What is the electron affinity of vanadium (V)? It is 51 kJ/mol.

Tables give the electron affinity of chromium (Cr) as 65 kJ/mol.

The electron affinity of manganese (Mn) is not positive, as its atom forms no stable anion.

Tables give the electron affinity of iron (Fe) as 15 kJ/mol.

Tables give the electron affinity of cobalt (Co) as 64 kJ/mol.

For nickel (Ni), the electron affinity is 112 kJ/mol.

Copper (Cu)'s electron affinity is 119 kJ/mol.

What is the electron affinity of zinc (Zn)? It is zero or negative, since the atom doesn't bind an extra electron.

What is the electron affinity of gallium (Ga)? It is 29 kJ/mol.

Germanium (Ge) has an electron affinity of 119 kJ/mol.